{"formula": "orthorhombic Al2TiO5 (aluminum titanium oxide)", "sg": "Cmc2_1, no. 36", "case": "conduction-band electrons", "xc": "r2SCAN + spin-orbit coupling", "maximum power factor per unit relaxation time (PF/τ) at 300 K [×10¹⁰ W/(m K² s)]": 17, "maximum power factor per unit relaxation time (PF/τ) at 600 K [×10¹⁰ W/(m K² s)]": 27, "maximum power factor per unit relaxation time (PF/τ) at 900 K [×10¹⁰ W/(m K² s)]": 30}
{"formula": "YScO3(001) [Pnma] grown on ZnSe(110) [F-43m]", "xc": "r2SCAN+rVV10 with HSE06 band edges", "valence band discontinuity ΔEv (positive if higher in YScO3) [eV]": -1.38, "conduction band discontinuity ΔEc (positive if higher in YScO3) [eV]": 2.58}
{"formula": "rhombohedral In4Al3P4Bi3", "sg": "R3m, no. 160", "xc": "MACE-MPA-0 (machine-learned potential)", "formation energy from the elements [eV per atom]": -0.12}
{"formula": "hexagonal Sc2AsTe", "sg": "P6_3/mmc, no. 194", "xc": "DFT-r2SCAN", "shear modulus [GPa]": 53.6, "modulus of elasticity [GPa]": 131, "lateral contraction ratio ν": 0.23, "ρ [g cm⁻³]": 5.32, "K [GPa]": 80.3, "universal elastic anisotropy (AU)": 0.20}
{"formula": "Mn11Pd21", "sg": "P4/mmm", "case": "at 600 K", "xc": "DFT-r2SCAN", "remark": "metallic, and in good metals electrons carry most of the heat; the lattice part leaves out scattering by electrons, so may be too high", "κL [W/mK]": 2.2, "phonon thermal conductivity of the isotopically pure crystal [W/mK]": 2.2, "lattice thermal conductivity of a polycrystal with 100 nm grains [W/mK]": 2.0, "lattice thermal diffusivity (D_lat) [mm²/s]": 0.81, "isochoric volumetric heat capacity [MJ/(m³ K)]": 2.76, "Cv-weighted anharmonic phonon linewidth as % of frequency": 3.9}
{"formula": "tetragonal intermetallic Y4RuAg3", "sg": "P4/mmm, no. 123", "xc": "DFT-r2SCAN", "bulk resistivity times mean free path along the axis where the product is largest [×10⁻¹⁶ Ω m²]": 13.7}
{"formula": "Mo3SSe4Te", "sg": "Cm", "xc": "rVV10", "bulk modulus [GPa]": 47}
{"formula": "orthorhombic intermetallic Ti2Zn2In", "sg": "Cmmm, no. 65", "xc": "DFT-r2SCAN", "electron occupation of the 5p subshell per indium atom": 2.8, "occupied In 5p band center relative to the Fermi level [eV]": -3.06}
{"formula": "CsSrCuF6", "sg": "Imma", "xc": "r2SCAN shifted to the HSE06 gap", "refractive index along the a axis at 589 nm": 1.65, "RI at 589 nm (along b)": 1.58, "refractive index nc at 589 nm": 1.59}
{"formula": "orthorhombic SmBr3 (samarium bromide)", "sg": "Cmcm, no. 63", "case": "temp. 300 K", "xc": "r2SCAN+rVV10", "median velocity of phonons carrying heat along the best-conducting direction [km/s]": 1.6, "median lifetime of the phonons responsible for heat conduction along the easiest heat-flow direction [ps]": 8.7}
{"formula": "ZnV2O4", "sg": "I41/amd", "case": "at 6 GPa", "xc": "DFT-PBEsol", "average volume per atom [A^3/atom]": 10.0, "measured": "ZnV2O4 (Fd-3m) at ambient pressure: volume = 10.62 Å³/atom (diffraction)"}
{"formula": "orthorhombic K4Ag2AsP", "sg": "Amm2, no. 38", "xc": "r2SCAN+rVV10", "hole effective mass along [100] [m0]": 2.4, "c-axis hole effective mass [m0]": 2.7, "effective hole mass parallel to b [m0]": 4.6}
{"formula": "V2Zn3", "sg": "P-1", "xc": "DFT-PBEsol", "average volume per atom [A^3/atom]": 13.4}
{"formula": "hexagonal PbAt2", "sg": "P6_3mc, no. 186", "xc": "r2SCAN+rVV10", "lowest optical phonon frequency at Γ (imaginary shown as negative) [cm^-1]": 13.63}
{"formula": "Ag2HgGeTe3Se", "sg": "Cm", "case": "(001) surface", "xc": "r2SCAN+rVV10", "surface energy [J/m2]": 0.35}
{"formula": "Ni2PdSn4", "sg": "R-3m", "xc": "PET-OMat-S (machine-learned potential)", "remark": "without LO-TO splitting", "highest phonon wavenumber at q = 0 (without LO–TO splitting) [cm^-1]": 202}
{"formula": "KYF4", "sg": "P4/mmm", "xc": "DFT-r2SCAN", "lowest optical phonon frequency at Γ (imaginary shown as negative) [cm^-1]": 135.2, "mean phonon thermal conductivity κph at a temperature of 300 K [W/mK]": 5.582, "κph(300 K) perpendicular to the c axis [W/mK]": 6.762, "κL,c(300 K) [W/mK]": 3.223, "directionally averaged lattice thermal conductivity at 300 K without isotope scattering [W/mK]": 5.590}
{"formula": "MgZr2Pt", "sg": "P4mm", "xc": "DFT-r2SCAN", "average Bader charge of Mg [e]": 1.35, "average Bader charge of Zr [e]": 0.44, "average Bader charge of Pt [e]": -2.24}
{"formula": "triclinic AlIn2Se3 (aluminum indium selenide)", "sg": "P1, no. 1", "case": "[010] axis strained uniaxially by +1.2%", "xc": "r2SCAN+D3(BJ)", "calculated direct band gap [eV]": 1.309}
{"formula": "orthorhombic intermetallic CaCuSn4", "sg": "Cmcm, no. 63", "xc": "DFT-r2SCAN", "g(EF) [per eV per atom]": 0.44}
{"formula": "Ga4AlAs3Sb2", "sg": "Imm2", "case": "+1.5% biaxial strain in the (100) plane, other dimensions held", "xc": "DFT-PBEsol", "energy relative to the unstrained structure [meV/atom]": 4.771, "mean in-plane stress (negative in compression) [GPa]": 2.071}
{"formula": "orthorhombic La4HfZrO10 (lanthanum hafnium zirconium oxide)", "sg": "Amm2, no. 38", "xc": "DFT-PBEsol", "median ħω of optical transitions [eV]": 8.330}
{"formula": "monoclinic Sr2CdReO6 (strontium cadmium rhenium oxide)", "sg": "C2/m, no. 12", "xc": "DFT-HSE06", "max. abs. magnetic moment per Re atom (within atomic spheres) [μ_B]": 0.43}
{"formula": "film of YbSi2(10-11) [P6/mmm] on AlAs(110) [F-43m]", "xc": "r2SCAN+rVV10", "d_min (film–substrate) [Å]": 2.58, "interface dipole [eV]": -0.79}